[DD-RSH-CAM] Mg3 P8 Si6 in #212, V_P, Wyckoff 24e, x = 0.11, y = 0.14, z = 0.38: (+2/+1) level relative to the valence band maximum = 0.12 eV, (+2/+1) level's depth below the conduction band minimum = 2.72 eV, (+1/0) level relative to the valence band maximum = 1.45 eV, (+1/0) level's depth below the conduction band minimum = 1.39 eV, (0/−1) level relative to the valence band maximum = 1.56 eV, (0/−1) level's depth below the conduction band minimum = 1.27 eV
[r2SCAN] zincblende boron nitride, O_N-V_N (remark: O_N–v_N(-2) can rearrange into a lower defect; O_N–v_N(-2) has rearranged away from the named sites; O_N–v_N can rearrange into a lower defect; at or just beyond a band edge in HSE06): (0/−2) level relative to the valence band maximum = 5.52 eV
[r2SCAN] ordered In0.5Al0.5N in #33: electron Fröhlich coupling constant = 0.512, conduction-band polaron binding energy = 43 meV, e⁻ polaron eff. mass = 0.24 m_e, Fröhlich polaron coupling constant for holes = 1.47, hole polaron binding energy = 125 meV, polaron-renormalised hole mass = 2.9 m_e
[r2SCAN] C2 Ti3 in #166: E_form = -0.85 eV/atom
[r2SCAN] CsCl-type strontia, (211)-oriented surface: surface energy = 0.51 J/m^2
[r2SCAN] RbAu5 in P6/mmm, (10-10) surface, ending in RbAu over Au: work function φ = 3.00 eV
[r2SCAN] Y2Ni3ZnGa4 in P-4m2: elastic shear modulus = 38.3 GPa, modulus of elasticity = 103 GPa, negative ratio of transverse to axial strain = 0.35, ρ_calc = 7.05 g/cm³, bulk modulus (K) = 113 GPa, universal elastic anisotropy index = 0.26
[r2SCAN+rVV10] CrH16C8O2Br2 in #2: Cr 3d PDOS per atom integrated over occupied states = 4.5, band center ε_3d − E_VBM of occupied Cr states = -1.66 eV, H 1s PDOS per atom integrated over occupied states = 0.6, band center ε_1s − E_VBM of occupied H states = -6.73 eV, C 2p PDOS per atom integrated over occupied states = 2.7, band center ε_2p − E_VBM of occupied C states = -6.85 eV
[r2SCAN] Ag2 Au5 La5 in #12: average atomic basin volume of lanthanum from Bader analysis = 23.3 Å³, average atomic basin volume of silver from Bader analysis = 22.9 Å³, average atomic basin volume of gold from Bader analysis = 30.6 Å³
[HSE06 with spin–orbit coupling] In3AlP4 in P-43m, holes: S (600 K, doping 1e+18 cm⁻³) = 658 uV/K, S (600 K, doping 1e+19 cm⁻³) = 460 uV/K, S (600 K, doping 1e+20 cm⁻³) = 268 uV/K, S (600 K, doping 1e+21 cm⁻³) = 101 uV/K
[r2SCAN] In2 La8 Pd1 in #71: atomic volume = 32.0 Å³/atom
[r2SCAN+rVV10 shifted to the HSE06 gap] Br6 Pb1 Pm1 Tl1 in #163 (remark: 4f levels left out): direct absorption edge (α = 1 μm⁻¹) = 4.39 eV, calculated offset of the absorption onset above the band gap = 0.11 eV, direct absorption edge (α = 10 μm⁻¹) = 4.64 eV, linear absorption coefficient (direct transitions, 589 nm) = 0.00 per μm, ideal PCE at 0.5 μm absorber thickness (direct transitions only) = 0.0 %
[r2SCAN, with independent particles] Si1 Ta2 V3 in #194: k_film(365 nm) = 2.93, optical constant n of the film at a wavelength of 365 nm = 2.64
[GW (G0W0@r2SCAN)] hexagonal chromium disilicide: calculated energy band gap = 0.53 eV; vs measured: band gap = 0.4 eV (hexagonal C40, quoted from earlier experiments)
[r2SCAN] Ca3 Ga1 Pd8 in #160: atomic volume = 18.4 Å³/atom
[r2SCAN] Ca8AgZn2 in C2/m: elastic shear modulus = 11.2 GPa, modulus of elasticity = 29.1 GPa, negative ratio of transverse to axial strain = 0.30, ρ_calc = 2.63 g/cm³, bulk modulus (K) = 23.9 GPa, universal elastic anisotropy index = 0.53
[r2SCAN+rVV10] chalcopyrite silver gallium diselenide: incompressibility = 60 GPa; vs measured: bulk modulus = 59.8 GPa (chalcopyrite)
[r2SCAN+rVV10] Ba2 N1 Rh1 in #123: interband ε2 at 3 eV = 4.1, interband ε2 at 5 eV = 3.0
[r2SCAN+rVV10] bromine(III) fluoride in #36, (100)-oriented surface: surface energy = 0.15 J/m^2
[mBEEF] C14 TaCo2 in #194: DOS near EF (about ±0.4 eV) = 1.281 states/eV per atom
[DD-RSH-CAM] Bi3O2S3 in I4/mmm, O vacancy: (+2/+1) level relative to the valence band maximum = 0.77 eV, (+2/+1) level's depth below the conduction band minimum = 0.00 eV, (+1/0) level relative to the valence band maximum = 0.77 eV, (+1/0) level's depth below the conduction band minimum = 0.00 eV
[r2SCAN with HSE06 band edges] BaTaF7 in Pa-3, Mo on Ta's site (remark: Its formation energy is below zero at every Fermi level, so either the crystal takes up this defect in bulk, or a competing phase that would limit it isn't listed): no. of unpaired electrons for defect charge +1 = 0.00, no. of unpaired electrons for defect charge 0 = 1, no. of unpaired electrons for defect charge -1 = 2
[HSE06] As1 P1 S4 Sc6 in #12: calculated energy band gap = 0.00 eV
[r2SCAN+rVV10] Ba1 Br6 Na1 Np1 in #163: Np–Br nearest-neighbor distance = 2.90 angstrom, Na–Br nearest-neighbor distance = 2.92 angstrom, Ba–Br nearest-neighbor distance = 3.21 angstrom